Rb$_3$Sr$_3$IrO$_8$ in R-3m by r2SCAN -> iridium site moment 0.91 Bohr magnetons
ScPd$_3$B in Pm-3m by r2SCAN -> bulk modulus 167 GPa
antifluorite K$_2$Te by r2SCAN -> E$_{form}$ -1.23 eV atom⁻¹
In12Ga6Ge in R-3 by r2SCAN -> PDOS(E$_F$) of indium 5s orbitals per eV per atom of In 0.11, PDOS(E$_F$) of indium 5p orbitals per eV per atom of In 0.29, PDOS(E$_F$) of gallium 4s orbitals per eV per atom of Ga 0.092, PDOS(E$_F$) of gallium 4p orbitals per eV per atom of Ga 0.26, PDOS(E$_F$) of germanium 4s orbitals per eV per atom of Ge 0.087, PDOS(E$_F$) of germanium 4p orbitals per eV per atom of Ge 0.28
Ba3Co(CN)3 in P63/m by r2SCAN -> u$_{rms}$ of N along c at 298 K 0.117 angstrom, N RMS displacement ⊥ c at 298 K 0.130 angstrom
CrVO$_4$ in Imma by r2SCAN+U -> E$_{form}$ -2.33 eV atom⁻¹
C8H15B9O2Ru in P21 by r2SCAN+rVV10 shifted to the HSE06 gap -> direct-transition absorption onset at α = 1 × 10⁴ cm⁻¹ 4.30 eV, computed absorption edge offset above E$_g$ 0.06 eV, direct-transition absorption onset at α = 10 × 10⁴ cm⁻¹ 4.42 eV, α$_{direct}$ at λ = 589 nm 0.00 per μm, ideal solar cell efficiency for a 0.5 μm thick absorber with direct absorption only 0.0 %
alumotantite (AlTaO$_4$), (010) face, terminated by 2 O, with Al beneath, from the bulk band edges by r2SCAN -> surface EA 3.24 eV
Heusler CeCu2In by r2SCAN -> R at λ = 450 nm 37 %, R at λ = 550 nm 38 %, R at λ = 633 nm 51 %, R at λ = 650 nm 54 %
GdScO3 in Pnma by optB86b-vdW -> E$_{form}$ -3.73 eV atom⁻¹
C$_4$H$_{12}$BN in P-1 by r2SCAN+rVV10 -> elastic constant C$_{45}$ -0.3 GPa, elastic constant C$_{46}$ -1.5 GPa, elastic constant C$_{56}$ 1.0 GPa
Y2NiAuC in P4/mmm, on the lattice of Y2NiCuC by r2SCAN+rVV10 -> net magnetization 0.00 μB/atom
In$_{0.5}$Zn$_{0.22}$Sn$_{0.2}$Ga$_{0.08}$O$_{1.49}$ glass by r2SCAN (remark: a learned potential made the glass) -> ε(0) 15.850
CsBiSnCl$_6$ in P312 by r2SCAN+rVV10 shifted to the HSE06 gap -> n(0) 1.86, optical permittivity ε$_{opt}$ 3.46, 589 nm refractive index 1.92, long-wavelength refractive-index anisotropy 0.016, optical anisotropy Δn (589 nm) 0.019, V-number 19
BaVF6 in P-1 by r2SCAN+U -> vanadium site moment 0.77 Bohr magnetons
PdIn2 in I4/mcm by HSE06 -> lowest optical phonon frequency at Γ (imaginary shown as negative) 77.59 cm-1
Mg$_2$CrCo$_3$S$_8$ in R-3m by r2SCAN (remark: not the ground state) -> maximum local spin moment 2.815 Bohr magnetons
Ta$_3$N$_5$(100) surface in Cmcm, Ta$_3$N$_5$-terminated, with Ta$_3$N$_5$ beneath, from the bulk band edges by r2SCAN -> surface EA 4.03 eV
CuMg2V2O8 in P-1 by r2SCAN+U -> computed band-gap energy 2.24 eV
vacancy-ordered double perovskite Rb$_2$SeBr$_6$ in Fm-3m by TASK -> average electron effective mass 0.57 m_0
CsCuBr$_3$ in C222$_1$ by r2SCAN+rVV10 -> cell volume per atom 29.8 Å³ per atom; vs experiment: volume 30.98 Å³/atom (diffraction)
HgCoNpO$_6$ in C2/c by r2SCAN+U -> cell volume per atom 13.6 Å³ per atom
baddeleyite (ZrO$_2$), nearest-neighbor Y$_\text{Zr}$–Y$_\text{Zr}$ pair by HSE06 -> metastable transition level ε(0/-) measured from the VBM 1.52 eV, metastable transition level ε(0/-) measured down from the CBM 3.69 eV, metastable transition level ε(-/2-) measured from the VBM 0.75 eV, metastable transition level ε(-/2-) measured down from the CBM 4.46 eV
langasite-type La$_3$Zn$_3$SbSi$_2$O$_{14}$ by r2SCAN -> average electron effective mass 0.58 m_0